DFT results

* CdGeS3 (I-42d): r²SCAN with independent particles and HSE06's gap electronic contribution to the relative permittivity at the independent-particle level 5.30, Abbe no. 14.3, spread in the absorption edge across light polarizations 0.09 eV, theoretical maximum solar cell efficiency for a film 500 nm thick 2.5 %, optical absorption coefficient α at 589 nm 0.00 per μm
* Er2S5Zr (Pnma): GW (G0W0@r²SCAN) (remark: 4f levels left out) theoretical electronic band gap 2.39 eV
* zinc-blende AlP, under 1 GPa: GGA-PBEsol (remark: without LO-TO splitting) top zone-centre optical mode 441 cm⁻¹ [measured: AlP (sphalerite, F-43m) at ambient pressure: zone-centre TO phonon 439 cm⁻¹ (298 K)]
* ZnTe, doped with 10^16 cm⁻³ Li, grown at 720 °C with anion share 1: VASP (PBEsol with hybrid band edges) log₁₀ of the hole density in cm⁻³ 16.95, log10 of the number of compensating elementary charges per cm³ 14, log10 of the solubility limit in cm⁻³ 20.48, solute supersaturation Δμ -0.941 eV
* B4ScW (Immm): GGA-PBE E_form -0.66 eV atom⁻¹
* Al2BAs3 (P3m1), +2.4% shear strain between [1-100] and [0001]: GGA-PBEsol strain energy E_s 1.401 meV atom⁻¹, shear stress 0.933 GPa
* BrCl3O3Ta2 (C2/m): r²SCAN+D4 net magnetization 0.00 Bohr magnetons per atom
* GeLi5Si (R3m): r²SCAN atomic volume 14.5 Å³ per atom
* B11 AuTi: GGA-PBEsol atomic volume 16.4 Å³ per atom [measured: AuTi (Pm-3m): volume 17.23 Å³/atom (diffraction)]
* A15 PtV3 (Pm-3n): optB88-vdW (remark: doubtful: it includes the strain energy of another functional's geometry) E_form -0.43 eV atom⁻¹
* KAlF4 (Cmcm): r²SCAN (remark: without LO-TO splitting) top zone-centre optical mode 693 cm⁻¹
* Cs2O13Se3Y2 (C2/c): r²SCAN D_calc 4.02 g/cm³, energy above the convex hull of competing phases 96 meV atom⁻¹, cohesive energy (E_coh) 4.48 eV atom⁻¹
* Mn3NiSb2 (P4/nmm): r²SCAN (remark: the magnetic order is undecided) largest atomic magnetic moment 4.11 μB, magnetic polarization J 0.41 T, spin polarization ratio at the Fermi energy (absolute value) 39 %, energy by which FM order is favored over the best competing order -49 meV per magnetic atom
* BaF5Mo (C2/c): GGA-PBEsol E_form -2.90 eV atom⁻¹
* MgCdSn2P4 (I-4): G0W0@r²SCAN (with r²SCAN's spin-orbit coupling added) theoretical minimum direct band gap (G0W0+SOC) 1.72 eV, theoretical ΔE_g (direct minus fundamental, SOC-corrected G0W0) 0.00 eV
* FeKO2 (I-42d): r²SCAN net magnetization 0.00 Bohr magnetons per atom
* BrCY (C2/m): r²SCAN+rVV10 energy cost of exfoliation per unit area (ΔE_exf) 14.1 meV/Å^2
* Li2MgO4Si (Pc): GGA-PBEsol D_calc 2.63 g/cm³
* CN4V5 (R3m): r²SCAN E_form -1.14 eV atom⁻¹
* alpha-GaN, (0001) plane strained biaxially by -2.25%, remaining dimensions unchanged: GGA-PBEsol mean nearest-neighbour distance 1.914 Å, shortest Ga–neighbor distance in the first coordination shell 1.914 Å, distance from gallium to the furthest atom in its first coordination sphere 1.930 Å
* CrVO4-type VPO4 (Cmcm): r²SCAN theoretical minimum direct band gap 0.82 eV
* fcc Ir (Fm-3m), +1.5% (001) biaxial strain: PET-MAD-S 1.6 (machine-learned potential) atomic volume 14.6 Å³ per atom [measured: unstrained Ir (Fm-3m): volume 14.15 Å³/atom (diffraction)]
* HMg2RbTe2 (P4/mmm): r²SCAN+rVV10 E_form -0.91 eV atom⁻¹
* LiLu (Pm-3m), constrained to the LuAu lattice: GGA-PBEsol incompressibility 46 GPa